DFT results

PET-OMat-S (machine-learned potential) predicts that D022 VAl₃ (I4/mmm, #139) has a formation energy from the elements of -0.28 eV atom⁻¹. In the lab, VAl3 (I4/mmm) shows a formation enthalpy of -111 kJ/mol (at 298 K, by calorimetry). r2SCAN meta-GGA predicts that Ta6FeAl (Pm-3) has a Ta 5d PDOS at EF (states/eV/Ta atom) of 0.73, a Fe 3d PDOS at EF (states/eV/Fe atom) of 0.44 and an Al 3p PDOS at EF (states/eV/Al atom) of 0.19. HSE06+D3(BJ) gives a neutral S-on-In antisite (site 1 of 3) in In₃Ga₅Se₆S₂ (P3m1, #156) (48-site supercell) a calculated widest gap in the density of states around EF of 0.909 eV and a calculated energy of the lowest unoccupied state relative to the highest occupied state of 0.000 eV. r2SCAN meta-GGA predicts that Sr₂Ag₃InSn₄ (P-4m2, #115) has an incompressibility of 56 GPa. r²SCAN+rVV10 gives the (110) face of SrBi₃ (Pm-3m, #221) (top layer a half-occupied layer of SrBi, then 2 Bi) a surface energy of 0.64 J/m^2. r2SCAN meta-GGA gives LaMn₂C₂ (Fddd, #70) a minimum manganese–carbon bond distance d_min of 2.00 angstrom and a minimum lanthanum–carbon bond distance d_min of 2.81 angstrom. r2SCAN meta-GGA gives Cs₂SrPa₂O₇ (I4/mmm, #139) an average Bader charge of Cs of 0.84 e, an average Bader charge of Sr of 1.67 e, an average Bader charge of Pa of 2.92 e and an average Bader charge of O of -1.31 e. r²SCAN+rVV10 gives PbSnAt₄ (P2/m, #10) an occupation n_5p per Sn atom of 1.8, a mean energy of the filled tin 5p states measured from the valence band edge of -3.06 eV, an occupation n_6p per At atom of 5.2 and a mean energy of the filled astatine 6p states measured from the valence band edge of -2.01 eV. r2SCAN meta-GGA predicts that the (001) face of CaIrGe₃ (I4mm, #107) (top layer Ir, then 2 Ge) has an electron work function of 4.85 eV. DFT (PBEsol) predicts that half-Heusler GdPdBi has a Hubbard-I f-to-conduction-band excitation energy of 8.6 eV. r²SCAN+rVV10 gives RbPa2S5 (Immm) a site-projected magnetic moment of Pa of 0.45 Bohr magnetons. r²SCAN+rVV10 gives Cs₂GeI₂Br₄ (I4/mmm, #139) a mean energy of the filled iodine 5p states measured from the valence band edge of -1.21 eV, an occupation n_4p per Br atom of 5.4 and a mean energy of the filled bromine 4p states measured from the valence band edge of -1.89 eV. r2SCAN meta-GGA predicts that K₄Tl₃ScO₈ (R-3m, #166) has an electric field gradient Vzz at Tl of 12.1 ×10²¹ V/m², an EFG asymmetry (Tl) of 0.15, an electric field gradient Vzz at Sc of 2.11 ×10²¹ V/m², an EFG asymmetry (Sc) of 0.00, a magnitude of CQ(Sc) of 11.2 MHz and a highest ν_NQR(Sc) of 2.40 MHz. r²SCAN+rVV10 gives CsPdS (C2/m, #12) a Pd 4d PDOS at EF (states/eV/Pd atom) of 0.27 and a S 3p PDOS at EF (states/eV/S atom) of 0.29. r²SCAN+rVV10 predicts that Ca₂RhSi (R3m, #160) has a lattice strain on going from bulk to free-standing monolayer of 2.2 %, an interlayer d-spacing of the bulk of 7.62 angstrom and a shortest interatomic distance between layers of 4.36 angstrom. SevenNet-l3i5+D3(BJ) (machine-learned potential) predicts that C₁₂Cl₈N₄S₂ (C2/m, #12) (remark: doubtful: it relaxed to a cell whose proportions differ from the given one's by over 8%) has a minimum optical phonon frequency ω_min at the Γ point (imaginary modes negative) of -29.89 1/cm.